Calculated properties

| formula | space group | system | method | result | measured |
|---|---|---|---|---|---|
| orthorhombic Ir2VTi | Cmcm, orthorhombic | - | r2SCAN | convex hull distance ΔE_hull 0.0 meV/atom; cohesive energy of the solid 6.70 eV/atom; total DOS at the Fermi energy 0.55 per eV per atom; bare linear specific-heat coefficient γ_b 5.16 mJ/(mol K²); crystallographic density D_x 14.01 g/cc; formation energy E_f calculated with spin–orbit coupling (SOC) -0.797 eV/atom | - |
| tetragonal In2Ag4La | I4/mmm, tetragonal | - | r2SCAN | convex hull distance ΔE_hull 35 meV/atom; cohesive energy of the solid 3.15 eV/atom; total DOS at the Fermi energy 0.36 per eV per atom; bare linear specific-heat coefficient γ_b 6.02 mJ/(mol K²); crystallographic density D_x 8.88 g/cc | - |
| orthorhombic BiCdSr2As | Cmc2_1, orthorhombic | - | self-consistent phonons (a learned potential corrected by r2SCAN+rVV10, on DFT's structure as the potential relaxed it when warm) | SCPH phonon entropy S_ph(300 K) from an ML potential with an r²SCAN correction 227.0 J/(mol K); vibrational contribution to the free energy at 300 K by SCPH with an interatomic potential corrected to the r2SCAN level -62.0 meV/atom; volume at 300 K from SCPH with an r2SCAN-corrected machine-learned potential 31.63 Å³/atom; lattice anharmonicity σ at 300 K calculated by SCPH with an r2SCAN+rVV10-corrected machine-learning force field 0.24 | - |
| monoclinic Ag2CO3 | - | - | r2SCAN | vibrational entropy at 50 K 27.0 J/(mol K); vibrational entropy at 100 K 64.8 J/(mol K); vibrational entropy at 200 K 121.2 J/(mol K); vibrational entropy at 298 K 160.8 J/(mol K); vibrational entropy at 600 K 243.6 J/(mol K); vibrational entropy at 1000 K 312.6 J/(mol K) | standard entropy = 167 J/(mol K) (298.15 K, evaluated compilation) |
| TiTa5Fe6 | Immm | - | r2SCAN | convex hull distance ΔE_hull 42 meV/atom; cohesive energy of the solid 6.12 eV/atom; total DOS at the Fermi energy 0.61 per eV per atom; bare linear specific-heat coefficient γ_b 17.4 mJ/(mol K²); crystallographic density D_x 12.57 g/cc; formation energy E_f calculated with spin–orbit coupling (SOC) -0.088 eV/atom | - |
| rhombohedral Y3La5As8 | R-3m, rhombohedral | - | r2SCAN+rVV10 | convex hull distance ΔE_hull 18 meV/atom; cohesive energy of the solid 5.48 eV/atom; total DOS at the Fermi energy 0.05 per eV per atom; bare linear specific-heat coefficient γ_b 1.9 mJ/(mol K²); crystallographic density D_x 5.89 g/cc | - |
| orthorhombic NiRhCoAl | Pmmm, orthorhombic | - | PBEsol+DMFT | coefficient of the T-linear term in the electronic heat capacity 33.136 mJ/(mol K²) | - |
| trigonal VTiS4 | P-3m1, trigonal | keeping the HfVS4 lattice | PBEsol+DMFT | coefficient of the T-linear term in the electronic heat capacity 34.014 mJ/(mol K²) | - |